Simulation summary

[r2SCAN+rVV10] KHf3Bi5 (P63/mcm): density = 11.46 g/cm³, cohesive energy = 3.76 eV/atom, states at Fermi level = 0.37 per eV per atom
[r2SCAN] Ca2PbN (Cmcm): volume = 22.4 Å³ per atom
[MACE-MPA-0 (machine-learned potential)] BaGa2H2 (P-3m1): lowest optical phonon at the zone centre (negative if imaginary) = 85.40 cm⁻¹
[HSE03] zincblende AlAs (F-43m): calculated band gap = 1.95 eV [experiment: band gap = 2.16 eV]
[r2SCAN] Fe5Al4 (I4/mmm): net magnetic moment = 1.38 μB per atom
[a learned potential, harmonic, on a structure that the potential relaxed and DFT didn't] KCoC4O4 (P-4): lowest optical phonon at Γ (negative if imaginary) by a learned potential = -27 cm⁻¹, highest phonon at Γ without the LO shift by a learned potential = 2042 cm⁻¹, lowest phonon among the waves that double the cell (negative if imaginary) by a learned potential = -29 cm⁻¹, most imaginary phonon (negative, or 0 if there is none) by a learned potential = -29 cm⁻¹, top of the phonon spectrum by a learned potential = 2050 cm⁻¹
[PBE+U] rhombohedral LaFeO3: density = 6.47 g/cm³ [experiment: LaFeO3 (orthorhombic perovskite, Pbnm setting, Pnma): density = 6.656 g/cm³ (X-ray density)]
[r2SCAN] Nb2MoB (Cmcm): volume = 14.2 Å³ per atom
[r2SCAN] SrLaAgBr6 (P-6): electronic permittivity by r2SCAN = 4.11
[r2SCAN+rVV10] ZrTiSb (P4/nmm): energy above competing phases = -53 meV/atom, states at Fermi level = 0.65 per eV per atom
[PBEsol] GeSi3 (P3m1), ε_[0001] = -0.5%, uniaxial (remark: doubtful: the gap is so narrow that the bands may be inverted): mean electron effective mass = 0.27 electron masses
[HSE06] K2Ta3Br9 (C2/m): calculated least direct gap = 1.79 eV
[r2SCAN+D3(BJ)-ATM] CdTeMoO6 (P-421m), sheet, 1 layer: cleavage energy = 0.48 J/m²
[r2SCAN] La2LuSn (P4/mmm): resistivity at 300 K of a square wire 8 nm wide in r2SCAN = 86.3 μΩ cm
[PBE] antifluorite Na2O, (110) in-plane biaxial strain of +2.4%: static dielectric constant = 8.4 [experiment: unstrained Na2O (Fm-3m): static permittivity = 15 (at 450 MHz)]
[r2SCAN] Rb3K5O4 (Cm): net magnetic moment = 0.00 μB per atom
[r2SCAN+rVV10] RaB2S4 (P4/n): density = 4.17 g/cm³, energy above competing phases = 42 meV/atom, cohesive energy = 4.90 eV/atom
[r2SCAN+rVV10] zincblende GaSb (F-43m): volume = 28.4 Å³ per atom
[r2SCAN+rVV10] Ba3(BO3)2 (R-3c): net magnetic moment = 0.00 μB per atom
[r2SCAN] Rb2WN2F2 (Fmm2): net magnetic moment = 0.00 μB per atom
[isotropic Eliashberg theory in r2SCAN] Sc3Zr2S4 (P-3m1): superconducting temperature by isotropic Eliashberg theory in r2SCAN = 4.4 K
[r2SCAN] Na2PtH4 (I4/mmm): density = 4.53 g/cm³, energy above competing phases = -33 meV/atom, cohesive energy = 2.90 eV/atom
[PBEsol] Al2BP3 (I-4m2), ε_[100] = +0.5%, uniaxial: lowest optical phonon at the zone centre (negative if imaginary) = 118.4 cm⁻¹, mean lattice thermal conductivity at 300 K = 43.35 W/(m K), lattice thermal conductivity across the c axis at 300 K = 48.29 W/(m K), mean lattice thermal conductivity at 300 K with a single isotope of each element = 43.69 W/(m K)
[r2SCAN+SOC] IrCuAl2 (P4/mmm): density of states within about 0.2 eV of the Fermi level = 0.252 states/eV per atom, mean Fermi velocity = 6.969 10⁵ m/s
[the Bethe-Salpeter equation (on r2SCAN's bands)] 6R-PbI2: binding energy of the lowest singlet exciton by the Bethe-Salpeter equation = 0.151 eV, separation of the lowest singlet from the first that isn't dark = 0.000 meV, height of the lowest singlet exciton above the lowest triplet = 58.1 meV [experiment: PbI2 (2H, P-3m1): exciton binding energy = 61.4 meV, or 0.0614 eV (single crystal, ground state, derived from diamagnetic shift using high-frequency dielectric constant, magneto-absorption diamagnetic shift)]
[PBEsol] Ni3Y2S2 (R-3m), at the lattice parameters of Ni3In2S2: resistivity from phonons at 300 K (in the basal plane) = 27.02 μΩ cm, resistivity from phonons at 300 K (along c) = 44.62 μΩ cm, electron-phonon coupling constant λ = 0.221, electrons' mean free path at 300 K = 8.829 nm
[LDA] CuSnO2 (P4mm), freestanding sheet, layer count 1: cleavage energy = 0.24 J/m²
[HSE06@PBE] Rb3Sb (P6_3/mmc), at the lattice parameters of K3Sb: calculated smallest direct gap = 1.041 eV [experiment: Rb3Sb (cubic, Li3Bi type, Fm-3m): band gap = 1.0 eV (p-type)]
[a calculation of effective masses (r2SCAN on HSE06+D3's structure, without spin-orbit coupling)] Pb2HgO2Cl2 (C2/m): mean hole mass = 1.02 mₑ, density-of-states mass of the electrons = 0.57 mₑ, electron mass in the lightest direction = 0.39 mₑ, electron mass in the heaviest direction = 1.06 mₑ, electrons' distance to the next band at their edge = 0.81 eV, density-of-states mass of the holes = 0.99 mₑ
[PBEsol] Na2MgP (P4/nmm): density = 1.69 g/cm³, states at Fermi level = 0.15 per eV per atom
[PBE] AuGa2 (Fm-3m): formation energy = -0.24 eV per atom
[r2SCAN+rVV10] BeCN2 (Cc): mean electron effective mass = 0.70 electron masses